Calculated properties

Crystal; Space group; System; Method; Remark; Result; experiment
NdBi2O4Br; P4/mmm; bismuth-site tin (Sn_Bi); r²SCAN with HSE06 band edges; 4f levels left out; "transition level above valence band (+1/0) 1.26 eV; transition level below conduction band (+1/0) 0.88 eV; transition level above valence band (0/-1) 1.61 eV; transition level below conduction band (0/-1) 0.53 eV"; -
Mg6Rh5Ir; Immm; -; r2SCAN meta-GGA; -; "interband ε2 (0.5 eV) 42; interband ε2 (0.75 eV) 20; interband ε2 (1 eV) 10; interband ε2 (1.25 eV) 7.6; interband ε2 (1.5 eV) 7.9; interband ε2 (2 eV) 9.0"; -
CaCu5-type SrCu5; P6/mmm; -; r2SCAN meta-GGA; -; volume 16 Å³/atom; volume 16.21 Å³/atom (diffraction)
La10Sb3Te3(10-12); P-62m; -; r²SCAN+rVV10; -; work function 2.9 eV; -
ordered In0.75Ga0.25Sn; P4/mmm; -; r2SCAN meta-GGA; -; bulk modulus 47 GPa; -
Hf7B4C4; Immm; -; r²SCAN, harmonic; -; "top of the phonon spectrum by r2SCAN 724 cm⁻¹; lowest phonon among the waves that double the cell (negative if imaginary) by r2SCAN 35 cm⁻¹; ratio of the lowest phonon gap's upper edge to its lower (1 if there is no gap) by r2SCAN 1.73; harmonic heat capacity per volume at 298 K by r2SCAN 2.514 MJ/(m³·K)"; -
Pb2HfTiO6; R3; -; MACE-MPA-0 (machine-learned potential); doubtful: it relaxed to a cell whose proportions differ from the given one's by over 8%; formation energy -2.6 eV/atom; -
Rb2AgSb; Cmcm; -; r²SCAN+rVV10; -; "field gradient Vzz (Rb) -2.33 ×10²¹ V/m²; field gradient's asymmetry (Rb) 0.33; quadrupole coupling size (Rb) 7.53 MHz; highest NQR line (Rb) 3.83 MHz; field gradient Vzz (Ag) -19.0 ×10²¹ V/m²; field gradient's asymmetry (Ag) 0.07"; -
CsOsTaO6; Imma; -; r2SCAN meta-GGA; -; "electrons per atom (filled shells, Cs 5p) 6.0; band centre from the Fermi level (filled shells, Cs 5p) -7.73 eV; electrons per atom (filled shells, Os 5d) 5.0; band centre from the Fermi level (filled shells, Os 5d) -5.50 eV; electrons per atom (filled shells, Ta 5d) 2.3; band centre from the Fermi level (filled shells, Ta 5d) -5.02 eV"; -
TiFe4P2; P42/mnm; -; r²SCAN + SOC; -; "magnetic anisotropy constant 1.14 MJ/m³; magnetic anisotropy energy 0.15 meV per magnetic atom; magnetic anisotropy field 2.3 T; magnetic hardness parameter 0.97; bound on the energy product 301 kJ/m³; spin magnetisation 1.23 T"; -
LiHSO4; P21/c; p-type transport; r²SCAN + SOC; The holes are so heavy that they may hop rather than move in bands, which the calculation assumes; "Seebeck coefficient at 900 K (doping 1e+18 per cm³) 894 μV/K; Seebeck coefficient at 900 K (doping 1e+19 per cm³) 696 μV/K; Seebeck coefficient at 900 K (doping 1e+20 per cm³) 498 μV/K; Seebeck coefficient at 900 K (doping 1e+21 per cm³) 299 μV/K"; -
ordered Mg0.2Zn0.8S; Cmc21; -; r²SCAN+rVV10; -; "density 3.71 g/cm³; energy above competing phases 19 meV/atom; cohesive energy 3.49 eV/atom"; -
non-crystalline SnO2–HfO2 (73 mol% SnO2, 27 mol% HfO2); -; -; r2SCAN meta-GGA; a learned potential made the glass; static dielectric constant 16.326; -
Ir(001) on Ca-ended CaZrO3(010) (orthorhombic perovskite structure); -; -; r²SCAN+rVV10; -; spacing 2.20 Å; -
SnGe; C2/m; at 6 GPa; HSE06 hybrid DFT; -; volume 26 Å³/atom; -
BaPdS2; Cmcm; -3% biaxial strain in the (001) plane; DFT-LDA; -; theoretical band gap 0.6 eV; -